r2SCAN gives olivine-type BeAl<sub>2</sub>O<sub>4</sub> a phononic thermal conductivity κ<sub>ph</sub> parallel to the crystallographic a axis at 300 K from the BTE at the r2SCAN level of 20.23 W/(m K), a component of the lattice thermal conductivity tensor along b at 300 K (DFT-r2SCAN, BTE) of 30.52 W/(m K), a κ<sub>L</sub>,c(300 K) from DFT (r2SCAN) + phonon BTE of 34.45 W/(m K), a Λ<sub>50</sub> at 300 K (phonon BTE, r2SCAN) of 46.0 nm, a directionally averaged lattice thermal conductivity κ<sub>l</sub> at 300 K for a monoisotopic composition (Peierls–Boltzmann equation, r2SCAN) of 28.55 W/(m K) and a four-phonon scattering fraction for heat-carrying modes at 300 K from the Boltzmann transport equation with r2SCAN of 2.8 %. When it is measured, the thermal conductivity is 23 W/(m K) (single crystal, undoped) and the thermal conductivity is 23 W/(m K) (alexandrite, 300 K). r2SCAN predicts that Pb<sub>2</sub>O<sub>3</sub> (space group #14) has a phononic thermal conductivity κ<sub>ph</sub> parallel to the crystallographic a axis at 300 K from the BTE at the r2SCAN level of 1.80 W/(m K), a component of the lattice thermal conductivity tensor along b at 300 K (DFT-r2SCAN, BTE) of 2.16 W/(m K), a κ<sub>L</sub>,c(300 K) from DFT (r2SCAN) + phonon BTE of 2.08 W/(m K), a Λ<sub>50</sub> at 300 K (phonon BTE, r2SCAN) of 17.8 nm, a directionally averaged lattice thermal conductivity κ<sub>l</sub> at 300 K for a monoisotopic composition (Peierls–Boltzmann equation, r2SCAN) of 2.00 W/(m K) and a four-phonon scattering fraction for heat-carrying modes at 300 K from the Boltzmann transport equation with r2SCAN of 8.5 %. r2SCAN predicts that ZnGa<sub>2</sub>SiAs<sub>4</sub> (space group #121) has a phononic thermal conductivity κ<sub>ph</sub> parallel to the crystallographic a axis at 300 K from the BTE at the r2SCAN level of 25.02 W/(m K), a component of the lattice thermal conductivity tensor along b at 300 K (DFT-r2SCAN, BTE) of 25.02 W/(m K), a κ<sub>L</sub>,c(300 K) from DFT (r2SCAN) + phonon BTE of 24.38 W/(m K), a Λ<sub>50</sub> at 300 K (phonon BTE, r2SCAN) of 258.2 nm, a directionally averaged lattice thermal conductivity κ<sub>l</sub> at 300 K for a monoisotopic composition (Peierls–Boltzmann equation, r2SCAN) of 25.49 W/(m K) and a four-phonon scattering fraction for heat-carrying modes at 300 K from the Boltzmann transport equation with r2SCAN of 9.1 %. r2SCAN predicts that Cu2InBSe4 (space group I-4) has a phononic thermal conductivity κ<sub>ph</sub> parallel to the crystallographic a axis at 300 K from the BTE at the r2SCAN level of 3.34 W/(m K), a component of the lattice thermal conductivity tensor along b at 300 K (DFT-r2SCAN, BTE) of 3.34 W/(m K), a κ<sub>L</sub>,c(300 K) from DFT (r2SCAN) + phonon BTE of 3.23 W/(m K), a Λ<sub>50</sub> at 300 K (phonon BTE, r2SCAN) of 70.4 nm, a directionally averaged lattice thermal conductivity κ<sub>l</sub> at 300 K for a monoisotopic composition (Peierls–Boltzmann equation, r2SCAN) of 3.37 W/(m K) and a four-phonon scattering fraction for heat-carrying modes at 300 K from the Boltzmann transport equation with r2SCAN of 11.2 %. r2SCAN predicts that ScAlCO (space group #166) has a phononic thermal conductivity κ<sub>ph</sub> parallel to the crystallographic a axis at 300 K from the BTE at the r2SCAN level of 17.59 W/(m K), a component of the lattice thermal conductivity tensor along b at 300 K (DFT-r2SCAN, BTE) of 17.59 W/(m K), a κ<sub>L</sub>,c(300 K) from DFT (r2SCAN) + phonon BTE of 17.19 W/(m K), a Λ<sub>50</sub> at 300 K (phonon BTE, r2SCAN) of 66.5 nm, a directionally averaged lattice thermal conductivity κ<sub>l</sub> at 300 K for a monoisotopic composition (Peierls–Boltzmann equation, r2SCAN) of 17.46 W/(m K) and a four-phonon scattering fraction for heat-carrying modes at 300 K from the Boltzmann transport equation with r2SCAN of 4.0 %. r2SCAN predicts that monoclinic InTaO<sub>4</sub> has a phononic thermal conductivity κ<sub>ph</sub> parallel to the crystallographic a axis at 300 K from the BTE at the r2SCAN level of 12.71 W/(m K), a component of the lattice thermal conductivity tensor along b at 300 K (DFT-r2SCAN, BTE) of 9.54 W/(m K), a κ<sub>L</sub>,c(300 K) from DFT (r2SCAN) + phonon BTE of 16.01 W/(m K), a Λ<sub>50</sub> at 300 K (phonon BTE, r2SCAN) of 49.0 nm, a directionally averaged lattice thermal conductivity κ<sub>l</sub> at 300 K for a monoisotopic composition (Peierls–Boltzmann equation, r2SCAN) of 12.77 W/(m K) and a four-phonon scattering fraction for heat-carrying modes at 300 K from the Boltzmann transport equation with r2SCAN of 3.7 %. r2SCAN gives tetragonal SiS<sub>2</sub> (space group #122) a phononic thermal conductivity κ<sub>ph</sub> parallel to the crystallographic a axis at 300 K from the BTE at the r2SCAN level of 13.50 W/(m K), a component of the lattice thermal conductivity tensor along b at 300 K (DFT-r2SCAN, BTE) of 13.50 W/(m K), a κ<sub>L</sub>,c(300 K) from DFT (r2SCAN) + phonon BTE of 16.54 W/(m K), a Λ<sub>50</sub> at 300 K (phonon BTE, r2SCAN) of 45.6 nm, a directionally averaged lattice thermal conductivity κ<sub>l</sub> at 300 K for a monoisotopic composition (Peierls–Boltzmann equation, r2SCAN) of 14.79 W/(m K) and a four-phonon scattering fraction for heat-carrying modes at 300 K from the Boltzmann transport equation with r2SCAN of 9.9 %. r2SCAN+rVV10 gives MgCd<sub>2</sub>ZnTe<sub>4</sub> (space group #82) a phononic thermal conductivity κ<sub>ph</sub> parallel to the crystallographic a axis at 300 K from the BTE at the r2SCAN level of 4.73 W/(m K), a component of the lattice thermal conductivity tensor along b at 300 K (DFT-r2SCAN, BTE) of 4.73 W/(m K), a κ<sub>L</sub>,c(300 K) from DFT (r2SCAN) + phonon BTE of 4.38 W/(m K), a Λ<sub>50</sub> at 300 K (phonon BTE, r2SCAN) of 202.8 nm, a directionally averaged lattice thermal conductivity κ<sub>l</sub> at 300 K for a monoisotopic composition (Peierls–Boltzmann equation, r2SCAN) of 4.68 W/(m K) and a four-phonon scattering fraction for heat-carrying modes at 300 K from the Boltzmann transport equation with r2SCAN of 22.0 %. r2SCAN gives cobaltite (CoAsS) a phononic thermal conductivity κ<sub>ph</sub> parallel to the crystallographic a axis at 300 K from the BTE at the r2SCAN level of 29.59 W/(m K), a component of the lattice thermal conductivity tensor along b at 300 K (DFT-r2SCAN, BTE) of 26.54 W/(m K), a κ<sub>L</sub>,c(300 K) from DFT (r2SCAN) + phonon BTE of 32.02 W/(m K), a Λ<sub>50</sub> at 300 K (phonon BTE, r2SCAN) of 75.7 nm, a directionally averaged lattice thermal conductivity κ<sub>l</sub> at 300 K for a monoisotopic composition (Peierls–Boltzmann equation, r2SCAN) of 29.57 W/(m K) and a four-phonon scattering fraction for heat-carrying modes at 300 K from the Boltzmann transport equation with r2SCAN of 3.2 %. r2SCAN predicts that RbInTe<sub>2</sub> (space group #140) has a phononic thermal conductivity κ<sub>ph</sub> parallel to the crystallographic a axis at 300 K from the BTE at the r2SCAN level of 0.69 W/(m K), a component of the lattice thermal conductivity tensor along b at 300 K (DFT-r2SCAN, BTE) of 0.69 W/(m K), a κ<sub>L</sub>,c(300 K) from DFT (r2SCAN) + phonon BTE of 2.09 W/(m K), a Λ<sub>50</sub> at 300 K (phonon BTE, r2SCAN) of 10.9 nm, a directionally averaged lattice thermal conductivity κ<sub>l</sub> at 300 K for a monoisotopic composition (Peierls–Boltzmann equation, r2SCAN) of 1.17 W/(m K) and a four-phonon scattering fraction for heat-carrying modes at 300 K from the Boltzmann transport equation with r2SCAN of 16.5 %. r2SCAN predicts that corundum (Al<sub>2</sub>O<sub>3</sub>) has a phononic thermal conductivity κ<sub>ph</sub> parallel to the crystallographic a axis at 300 K from the BTE at the r2SCAN level of 34.64 W/(m K), a component of the lattice thermal conductivity tensor along b at 300 K (DFT-r2SCAN, BTE) of 34.64 W/(m K), a κ<sub>L</sub>,c(300 K) from DFT (r2SCAN) + phonon BTE of 38.14 W/(m K), a Λ<sub>50</sub> at 300 K (phonon BTE, r2SCAN) of 49.9 nm, a directionally averaged lattice thermal conductivity κ<sub>l</sub> at 300 K for a monoisotopic composition (Peierls–Boltzmann equation, r2SCAN) of 35.86 W/(m K) and a four-phonon scattering fraction for heat-carrying modes at 300 K from the Boltzmann transport equation with r2SCAN of 3.2 %. As measured, it has a thermal conductivity of 0.3 W/(cm K) (corundum, in the basal plane, 298 K) and a thermal conductivity of 38.9 W/(m K) (corundum, along c, 298 K). r2SCAN+rVV10 predicts that Bi<sub>2</sub>SeS<sub>2</sub> (space group #160) has a phononic thermal conductivity κ<sub>ph</sub> parallel to the crystallographic a axis at 300 K from the BTE at the r2SCAN level of 2.88 W/(m K), a component of the lattice thermal conductivity tensor along b at 300 K (DFT-r2SCAN, BTE) of 2.88 W/(m K), a κ<sub>L</sub>,c(300 K) from DFT (r2SCAN) + phonon BTE of 0.91 W/(m K), a Λ<sub>50</sub> at 300 K (phonon BTE, r2SCAN) of 42.3 nm, a directionally averaged lattice thermal conductivity κ<sub>l</sub> at 300 K for a monoisotopic composition (Peierls–Boltzmann equation, r2SCAN) of 2.23 W/(m K) and a four-phonon scattering fraction for heat-carrying modes at 300 K from the Boltzmann transport equation with r2SCAN of 6.8 %. As measured, Bi2SeS2 (Pnma) has a thermal conductivity of 0.87 W/(m K) (polycrystal, 99% dense, 295 K, less the electrons' part, laser flash) and a thermal conductivity of 0.72 W/(m K) (polycrystal, 98% dense, 295 K, less the electrons' part, laser flash). r2SCAN predicts that Ag2MgSiTe4 (space group I-42m) has a phononic thermal conductivity κ<sub>ph</sub> parallel to the crystallographic a axis at 300 K from the BTE at the r2SCAN level of 1.32 W/(m K), a component of the lattice thermal conductivity tensor along b at 300 K (DFT-r2SCAN, BTE) of 1.32 W/(m K), a κ<sub>L</sub>,c(300 K) from DFT (r2SCAN) + phonon BTE of 0.95 W/(m K), a Λ<sub>50</sub> at 300 K (phonon BTE, r2SCAN) of 29.9 nm, a directionally averaged lattice thermal conductivity κ<sub>l</sub> at 300 K for a monoisotopic composition (Peierls–Boltzmann equation, r2SCAN) of 1.22 W/(m K) and a four-phonon scattering fraction for heat-carrying modes at 300 K from the Boltzmann transport equation with r2SCAN of 25.1 %. r2SCAN predicts that Lu3AlO6 (space group R-3) has a phononic thermal conductivity κ<sub>ph</sub> parallel to the crystallographic a axis at 300 K from the BTE at the r2SCAN level of 11.96 W/(m K), a component of the lattice thermal conductivity tensor along b at 300 K (DFT-r2SCAN, BTE) of 11.96 W/(m K), a κ<sub>L</sub>,c(300 K) from DFT (r2SCAN) + phonon BTE of 10.62 W/(m K), a Λ<sub>50</sub> at 300 K (phonon BTE, r2SCAN) of 127.7 nm, a directionally averaged lattice thermal conductivity κ<sub>l</sub> at 300 K for a monoisotopic composition (Peierls–Boltzmann equation, r2SCAN) of 11.52 W/(m K) and a four-phonon scattering fraction for heat-carrying modes at 300 K from the Boltzmann transport equation with r2SCAN of 2.1 %. r2SCAN predicts that InAlO<sub>3</sub> (space group #194) has a phononic thermal conductivity κ<sub>ph</sub> parallel to the crystallographic a axis at 300 K from the BTE at the r2SCAN level of 30.20 W/(m K), a component of the lattice thermal conductivity tensor along b at 300 K (DFT-r2SCAN, BTE) of 30.20 W/(m K), a κ<sub>L</sub>,c(300 K) from DFT (r2SCAN) + phonon BTE of 26.32 W/(m K), a Λ<sub>50</sub> at 300 K (phonon BTE, r2SCAN) of 102.3 nm, a directionally averaged lattice thermal conductivity κ<sub>l</sub> at 300 K for a monoisotopic composition (Peierls–Boltzmann equation, r2SCAN) of 28.96 W/(m K) and a four-phonon scattering fraction for heat-carrying modes at 300 K from the Boltzmann transport equation with r2SCAN of 3.0 %.